composition	cell volume (experimental)
YTl3 (Pm-3m, Z = 1, diffraction)	102.8 Å³, or 25.71 Å³ per atom
CeIrAl4Si2 (P4/mmm, Z = 1, single crystal, 295 K, single-crystal X-ray diffraction)	144 Å³, or 18.00 Å³ per atom
CuAlTe2 (chalcopyrite, I-42d, Z = 4, 298 K)	418.1 Å³, or 26.13 Å³ per atom
K2PdCl4 (H1_5 type, P4/mmm, Z = 1)	204.3 Å³, or 29.18 Å³ per atom
CoCr2O4 (cubic spinel, Fd-3m, 56 atoms per cell, 298 K, powder XRD)	578.8 Å³, or 10.34 Å³ per atom
GaTe (hexagonal, layered, P63/mmc, Z = 4)	233.9 Å³, or 29.23 Å³ per atom
Cs2VAgS4 (Fddd, 64 atoms per cell, diffraction)	1976 Å³, or 30.87 Å³ per atom
MoBe22 (ReBe22 type, Fd-3m, 184 atoms per cell)	1577 Å³, or 8.57 Å³ per atom
C13H3F2N2S2 (P-1, Z = 2, 298 K, diffraction)	564.7 Å³, or 12.83 Å³ per atom
K2CaNiN6O12 (Fm-3, 88 atoms per cell, diffraction)	1106 Å³, or 12.56 Å³ per atom
CdI2 (P-3m1, 24 atoms per cell, diffraction)	851.3 Å³, or 35.47 Å³ per atom
GaNb4Se8 (lacunar spinel, high-temperature cubic, F-43m, Z = 4, single crystal, 70 K, single-crystal synchrotron XRD)	1130 Å³, or 21.72 Å³ per atom